{"formula": "O₅Ta₂", "sg": "Cmmm, orthorhombic", "case": "biaxial ε∥ = +2.4%, (010) plane", "xc": "GLLB-SC", "remark": "doubtful", "hole mass (harmonic mean over directions) [m_e]": 2.143}
{"formula": "MnF2", "sg": "Fm-3m", "xc": "r²SCAN+U+rVV10", "formation energy [eV/atom]": -2.93, "expt.": "MnF2 (P42/mnm): formation enthalpy -189 kcal/mol (single crystal, 298 K)"}
{"formula": "hexagonal O₂SY₂(112̄0) slab", "sg": "P3̄m1, trigonal", "case": "film 5.6 angstroms in thickness", "xc": "MACE-MPA-0 (machine-learned potential)", "surface energy [J/m2]": 1.17}
{"formula": "6H-F₃NiTl", "xc": "r²SCAN", "largest atomic moment [μB]": 1.70, "magnetisation [T]": 0.11, "lead of parallel spins over the best other order [meV per magnetic atom]": -66, "expt.": "saturation moment per atom 0.084 μB (6H, 77 K)"}
{"formula": "Al₂MgS₄", "sg": "Pmn2₁, orthorhombic", "xc": "r²SCAN", "density [g/cm³]": 2.22, "cohesive energy [eV/atom]": 4.34}
{"formula": "CdO₃Ti", "sg": "P2₁/c, monoclinic", "xc": "r²SCAN", "theoretical least direct gap [eV]": 3.10, "expt.": "CdO3Ti (Pnma): band gap 2.8 eV (powder, diffuse reflectance)"}
{"formula": "Ba2Sr2As2Te", "sg": "R-3m", "xc": "r²SCAN+rVV10", "theoretical band gap [eV]": 1.70}
{"formula": "NaAuSi", "sg": "Imma", "xc": "r²SCAN+rVV10", "volume [Å³/atom]": 22.0}
{"formula": "Li₂NbO₆Ta", "sg": "R3, rhombohedral", "xc": "vdW-DF2", "elastic Debye temperature [K]": 376.4}
{"formula": "Ga₂Se₂Te", "sg": "Cc, monoclinic", "xc": "r²SCAN+rVV10 with independent particles and r²SCAN+rVV10's gap", "electronic permittivity by independent particles": 9.43, "spread of the onset of absorption between polarisations [eV]": 0.50}
{"formula": "C₂Ca₂CuK₂O₈", "sg": "Cmce, orthorhombic", "xc": "r²SCAN", "formation energy [eV/atom]": -2.12}
{"formula": "ordered In₀.₂₅Al₀.₇₅N", "sg": "P3m1, trigonal", "case": "P = 10 GPa", "xc": "GLLB-SC", "theoretical smallest direct gap [eV]": 2.768}